DFT results

At the the RPA on the volume (on PBEsol's orbitals) level, disodium sulfite (Na2SO3) (P-3) shows an equilibrium volume V_0 within the random phase approximation (RPA) of 13.06 Å^3/atom. In the lab, it shows a volume of 13.10 Å³/atom (diffraction). At the the RPA on the volume (on PBEsol's orbitals) level, Fr2CeI4Br2 (I4/mmm) shows an equilibrium volume V_0 within the random phase approximation (RPA) of 44.50 Å^3/atom. At the the RPA on the volume (on PBEsol's orbitals) level, Cs3Zn2F7 (I4/mmm) shows an equilibrium volume V_0 within the random phase approximation (RPA) of 17.45 Å^3/atom. At the the RPA on the volume (on PBEsol's orbitals) level, Be(OH)2 (P212121) shows an equilibrium volume V_0 within the random phase approximation (RPA) of 7.44 Å^3/atom. In experiments on it, the volume is 7.36 Å³/atom (50 K, diffraction).